Calculated properties

Formula & System & Method & Volume [Å3/atom] & measured \\
\hline
wurtz-stannite MgCu2SiSe4 & uniaxial [010] strain of -1% & r2SCAN & 21.9 & unstrained MgCu2SiSe4 (Pmn21): volume = 21.98 Å³/atom (293 K, diffraction) \\
cervantite (SbO2) & - & r2SCAN & 13.1 & volume = 12.83 Å³/atom (diffraction) \\